DFT results

DFT (r2SCAN) predicts that PtTiO4 (Cmmm) has a cell volume per atom of 10.7 A^3/atom.
MACE-MPA-0 (machine-learned potential) gives Zr$_{2}$NiGa (P4/mmm, tetragonal) a cell volume per atom of 17.7 A^3/atom.
DFT (LDA) predicts that FePt$_{2}$Zn (P4/mmm, tetragonal) (+2.4% biaxial strain in the (001) plane) has a cell volume per atom of 13.5 A^3/atom.
DFT (PBEsol) gives BaMgAsBr (P4/nmm, tetragonal) (-2% biaxial strain in the (110) plane) a cell volume per atom of 27.5 A^3/atom.
SCAN+rVV10 predicts that ordered In$_{0.2}$Al$_{0.8}$N (R$\bar{3}$m, rhombohedral) (at 4 GPa) has a cell volume per atom of 8.9 A^3/atom.
PET-OMAD-S (machine-learned potential) gives Sc2RuIr (Fm-3m) a cell volume per atom of 16.0 A^3/atom.
DFT (r2SCAN) predicts that α-BaCu$_{2}$Se$_{2}$ has a cell volume per atom of 21.7 A^3/atom. Measurements on it find a volume of 21.78 Å³/atom (diffraction).
PET-MAD-S 1.6 (machine-learned potential) predicts that LaRuGe (P4/nmm) has a cell volume per atom of 22.1 A^3/atom.
DFT (r2SCAN) predicts that HfCrB$_{4}$ (Cmmm, orthorhombic) has a cell volume per atom of 8.9 A^3/atom.
DFT (r2SCAN) predicts that LaPdZnSi$_{2}$ (I$\bar{4}$m2, tetragonal) has a cell volume per atom of 18.2 A^3/atom.
DFT (r2SCAN) gives Sc$_{3}$Ga$_{2}$Al (P4/mmm, tetragonal) a cell volume per atom of 18.8 A^3/atom.
DFT (r2SCAN) predicts that Ni2GaSi (P4/mmm) has a cell volume per atom of 11.4 A^3/atom.